DFT results

rhombohedral HoO6RhSr3 [#167] | r²SCAN+rVV10 | ρ: 6.76 g cm⁻³ | energy relative to the most stable decomposition products: -62 meV per atom
Ta3Te4Se2 [C2/m] | r²SCAN+rVV10 | density of states at the Fermi energy: 0.34 per eV per atom
orthorhombic Nd2S5U [#62] | r2SCAN meta-GGA (remark: 4f levels left out) | distance to the convex hull: 0.0 meV per atom | ρ: 6.23 g cm⁻³ | net moment of the non-4f electrons: 2 μB per formula unit
cubic As12BaIr4 [#204] | r2SCAN meta-GGA | principal EFG component Vzz at the Ba site: 0.00 ×10²¹ V/m² | principal EFG component Vzz at the As site: -10.9 ×10²¹ V/m² | EFG asymmetry parameter η at the As site: 0.43 | magnitude of CQ(As): 82.1 MHz | highest nuclear quadrupole resonance frequency of arsenic: 42.3 MHz
monoclinic C10H6N2O4S2 [#14] | r²SCAN+rVV10 | density of states effective mass for electrons: 11 m_e | effective density of states for electrons at T = 300 K: 8.6e+20 cm⁻³ | energy separation to the next conduction band: 0.00 eV | mh: 11 m_e | valence band DOS mass: 17 m_e | Nv at 300 K: 1.7e+21 cm⁻³
orthorhombic RuV2 [#63] | r2SCAN meta-GGA | average Bader volume per V atom: 10.7 Å3 | average Bader volume per Ru atom: 18.1 Å3
VPd3/GaAs(110) interface | r2SCAN meta-GGA | γ_int: 0.36 J/m2
tetragonal CLaMn2Si2 [#123] | r2SCAN meta-GGA | bulk modulus B: 112 GPa
Li2PbGeS4 [I-42m] | HSE06+BSE | n_BSE(589 nm): 3.121
cubic K2LaNpO6 [#225] | r²SCAN shifted to the HSE06 gap | photon energy hν at the 10 per micron onset of direct absorption: 4.37 eV | direct absorption coefficient at 589 nm: 0.00 per μm | theoretical maximum power conversion efficiency of a 0.5 μm thick solar cell from direct absorption: 0.1 %
tetragonal AtCl4Rb [#140] | r²SCAN+rVV10 | effective hole mass parallel to the ab plane: 48 m_e | mh* along c: 20 m_e
rhombohedral Ba2BiO6Sm [#148] | r2SCAN meta-GGA | me* (∥ ab): 0.48 m_e | electron effective mass me* along the c direction: 0.50 m_e
NiZnAs [F-43m] | HSE06 hybrid DFT | V/N: 14.8 Å³ per atom
Mg2ScO2(BO3) [Pbam] | r2SCAN meta-GGA | dimensionless Fröhlich coupling strength for electrons: 4.28 | e⁻ polaron binding energy: 388 meV | Fröhlich coupling constant α for holes: 5.50 | mean polar LO phonon energy: 84 meV
cubic CuGaIrMg [#216] | r2SCAN meta-GGA | Ir 5d projected DOS at the Fermi level (states/eV per Ir atom): 0.58 | Cu 3d projected DOS at the Fermi level (states/eV per Cu atom): 0.11 | Ga 4s projected DOS at the Fermi level (states/eV per Ga atom): 0.061 | Ga 4p projected DOS at the Fermi level (states/eV per Ga atom): 0.40
orthorhombic Cu3K3S7Th2 [#63] | vdW-DF3-opt2 | theoretical electronic band gap: 1.37 eV [measured: optical gap 2.49 eV (at an unstated temperature, by optical spectroscopy)]
hexagonal Mg2SnZn3 [#194] | r2SCAN meta-GGA | density of states at the Fermi level with spin-orbit coupling: 0.30 per eV per atom
NiGa/CdTe(001) interface | r2SCAN meta-GGA | γ_int: 1.05 J/m2
In0.25Ga0.75As0.8125P0.1875/GaAs grown on GaAs(110) | HSE06 with spin–orbit coupling | conduction band offset (GaAs relative to In0.25Ga0.75As0.8125P0.1875): 0.092 eV | valence band offset (In0.25Ga0.75As0.8125P0.1875 relative to GaAs): 0.026 eV | theoretical Eg(In0.25Ga0.75As0.8125P0.1875): 1.187 eV | theoretical Eg(GaAs): 1.304 eV
RbCeGaS4 [P21/m] | r²SCAN+rVV10 | electron band mass: 39.00 m_e
orthorhombic FeTaTe5 [#63] | r²SCAN+rVV10 | principal EFG component Vzz at the Fe site: 7.80 ×10²¹ V/m² | EFG asymmetry parameter η at the Fe site: 0.14 | principal EFG component Vzz at the Ta site: 3.14 ×10²¹ V/m² | EFG asymmetry parameter η at the Ta site: 0.05 | magnitude of CQ(Ta): 240 MHz | highest nuclear quadrupole resonance frequency of tantalum: 51.5 MHz
Co2Al [P63/mmc], on the lattice of Pd2Al | r2SCAN meta-GGA | DOS near EF (about ±0.2 eV): 0.719 states/eV per atom | spin polarization near the Fermi level: -63.70 % | maximum local spin moment: 2.040 Bohr magnetons
C22H34CoN2O20Zn [P-1] | r²SCAN+U+rVV10 | single-crystal elastic constant C11: 25.4 GPa | single-crystal elastic constant C12: 25.2 GPa | single-crystal elastic constant C13: 17.1 GPa | single-crystal elastic constant C22: 99.4 GPa | single-crystal elastic constant C23: 32.4 GPa | single-crystal elastic constant C33: 67.0 GPa
tetragonal InPtRhZr [#119] | r2SCAN meta-GGA | CIE L*: 79 | CIE a*: -2 | CIE 1976 b* coordinate: 4 | chroma C*: 4
tetragonal GaTa2 [#140] | r2SCAN meta-GGA | ρ: 14.28 g cm⁻³ | energy relative to the most stable decomposition products: -3 meV per atom | cohesive energy Ec: 6.51 eV/atom | DOS at EF: 0.46 per eV per atom
monoclinic GeN3P [#4] | HSE06 hybrid DFT | ion-clamped dielectric constant: 4.18 | index of refraction (n): 2.04 | optical anisotropy Δn: 0.130 | reflectance R (hν < Eg): 0.118 | clamped-ion polarisability: 7.34 Å³ per formula unit
film of P63cm GdInO3(11-20) on P-4m2 Ga2AsP(100) [zincblende (110)] | r²SCAN+rVV10 | W_sep: 1.00 J/m2 | minimum atom–atom distance between film and substrate: 1.90 angstrom | interface dipole: -0.99 eV
CrSiSe3 [R-3] | r²SCAN+rVV10 | interlayer sliding barrier: 1.15 meV Å⁻² | interlayer sliding barrier (at the harder gap if there are two): 1.15 meV Å⁻²
orthorhombic GeLi2O3 [#36] | MS2 | formation energy per atom: -2.05 eV/atom
rhombohedral BaRhSrZn [#160] | r²SCAN+rVV10 | n(Ba 5p) per atom summed over filled states: 6.0 | occupied Ba 5p band center relative to the Fermi level: -14.08 eV | n(Rh 4d) per atom summed over filled states: 9.0 | occupied Rh 4d band center relative to the Fermi level: -1.93 eV | n(Zn 3d) per atom summed over filled states: 10 | occupied Zn 3d band center relative to the Fermi level: -7.24 eV
hexagonal Ga2MnSc6 [#189] | r2SCAN meta-GGA | bulk modulus B: 70 GPa
monoclinic Ag2Sn2Te3 [#14] | r²SCAN+rVV10 | bulk modulus B: 35 GPa